With rVV10, we obtain for B2NP (I-42d) (+1% (110) biaxial strain) a hole mass (harmonic mean over directions) of 0.705 m_e.
With r²SCAN, we obtain for GeSiO4 (P6_3) a hole mass (harmonic mean over directions) of 2.132 m_e.
Calculations on ZrO2 (Pca2_1) (+2% (001) biaxial strain) with r²SCAN yield a hole mass (harmonic mean over directions) of 1.974 m_e and a mean in-plane stress, positive in tension of 7.640 GPa.
With r2SCAN+D3(BJ), we obtain for Al2TeSe (P3m1) a hole mass (harmonic mean over directions) of 0.431 m_e.
Calculations on TaVO5 (P1) (on the lattice of TaNbO5) with AM05 (remark: doubtful) yield a hole mass (harmonic mean over directions) of 2.309 m_e.
With optB88-vdW, we obtain for Y2GeSnO7 (Cm) (-2.25% biaxial strain in (010), no Poisson relaxation) (remark: doubtful) a hole mass (harmonic mean over directions) of 3.089 m_e.
With LDA (VWN), we obtain for GaVO4 (Cmmm) a hole mass (harmonic mean over directions) of 1.980 m_e.
With GGA-PBEsol, we obtain for Rb6Te2Se (Immm) (remark: doubtful) a hole mass (harmonic mean over directions) of 2.263 m_e.
Calculations on CdV2O6 (C2/m) with GGA-PBE (remark: doubtful) yield a hole mass (harmonic mean over directions) of 2.577 m_e.
With GFN1-xTB (tight binding), we obtain for zincblende BAs (-1.6% (111) biaxial strain) a hole mass (harmonic mean over directions) of 0.212 m_e, an energy relative to the unstrained cell of 8.721 meV/atom and a mean in-plane stress, positive in tension of -6.911 GPa.
With LDA, we obtain for Y3LuNi4Sb4 (P-43m) (remark: doubtful: the gap is so narrow that the bands may be inverted) a hole mass (harmonic mean over directions) of 0.260 m_e.
With LDA, we obtain for RbI (Pm-3m) (fixed CsI cell) a hole mass (harmonic mean over directions) of 0.856 m_e.
With PBE+D4+U, we obtain for MgInAlO4 (R3m) a hole mass (harmonic mean over directions) of 2.566 m_e.
With GGA-PBEsol, we obtain for PbCl2 (Fm-3m) (fixed BaCl2 cell) a hole mass (harmonic mean over directions) of 1.748 m_e.
With r2SCAN+rVV10, we obtain for ScInN2 (R-3m) a hole mass (harmonic mean over directions) of 0.421 m_e.
Calculations on MgGeN2 (R-3m) with GLLB-SC yield a hole mass (harmonic mean over directions) of 0.754 m_e.
With LDA, we obtain for zinc-blende AlAs (F-43m) (-0.5% uniaxial strain along [001]) a hole mass (harmonic mean over directions) of 0.224 m_e.
With GGA-PBEsol, we obtain for rocksalt KBr a hole mass (harmonic mean over directions) of 1.245 m_e, a shear modulus (Hill average) of 8.30 GPa, a Young's modulus (Hill average) of 21.23 GPa, an elastic constant C11 of 38.49 GPa, an elastic constant C12 of 4.77 GPa and an elastic constant C44 of 4.94 GPa. Experimentally, KBr (Fm-3m) has a shear modulus of 7.9 GPa (298 K, Hill average of single-crystal elastic constants, ultrasonic), a Young's modulus of 27 GPa, a C11 of 34.2 GPa (293 K), a C12 of 6.1 GPa (single crystal, Brillouin scattering) and a C44 of 5.1 GPa (NaCl structure, 298 K, adiabatic).
With GGA-PBEsol, we obtain for ScBAlN3 (P3m1) (remark: doubtful) a hole mass (harmonic mean over directions) of 1.470 m_e.
Calculations on Cd2HgS3 (P3m1) with GGA-PBEsol yield a hole mass (harmonic mean over directions) of 0.142 m_e.
With r²SCAN, we obtain for O3-NaScO2 (+1% (0001) biaxial strain) (remark: doubtful) a hole mass (harmonic mean over directions) of 1.032 m_e.
With PW91, we obtain for rocksalt BaS (+0.5% (001) biaxial strain) a hole mass (harmonic mean over directions) of 0.600 m_e.
Calculations on Ca2ZnP2 (I4/mmm) with r²SCAN yield a hole mass (harmonic mean over directions) of 0.429 m_e.
Calculations on GaAl2N3 (I4/mmm) (+3% axial strain in the [100] direction) with GGA-PBEsol (remark: doubtful) yield a hole mass (harmonic mean over directions) of 0.557 m_e.
With WC, we obtain for rocksalt ZnO (pressure: 6 GPa) a hole mass (harmonic mean over directions) of 0.749 m_e. Experimentally, ZnO (wurtzite, P63mc) at ambient pressure has a hole mass of 0.59 m_e.
With PBE+D3(BJ), we obtain for RbAlPBr (Cc) (remark: doubtful) a hole mass (harmonic mean over directions) of 2.055 m_e.
With r2SCAN+rVV10, we obtain for a freestanding sheet of PbF4 (I4/mmm) (3 layers thick) (remark: doubtful) a hole mass (harmonic mean over directions) of 7.698 m_e.
With RPBE, we obtain for cubic BN (+1% (001) biaxial strain) a hole mass (harmonic mean over directions) of 0.523 m_e, an energy relative to the unstrained cell of 3.261 meV/atom and a mean in-plane stress, positive in tension of 8.583 GPa.
Calculations on half-Heusler TiCoSb (F-43m) (+1.2% (001) biaxial strain) with GGA-PBEsol yield a hole mass (harmonic mean over directions) of 0.757 m_e, an energy relative to the unstrained cell of 4.320 meV/atom and a mean in-plane stress, positive in tension of 3.656 GPa. As measured, unstrained TiCoSb (half-Heusler C1b, F-43m) has a hole mass of 0.59 m_e (single crystal, light holes, ARPES).
Calculations on ScAgSe2 (P-3m1) with GLLB-SC yield a hole mass (harmonic mean over directions) of 0.300 m_e.
Calculations on CaLa2S4 (I-42d) with GGA-PBEsol yield a hole mass (harmonic mean over directions) of 0.797 m_e.
With GGA-PBE, we obtain for ScAlN2 (P4/mmm) (uniaxial [110] strain of -1.5%, laterally clamped) a hole mass (harmonic mean over directions) of 0.282 m_e, an energy relative to the unstrained cell of 3.086 meV/atom and a uniaxial stress, positive in tension of -6.384 GPa.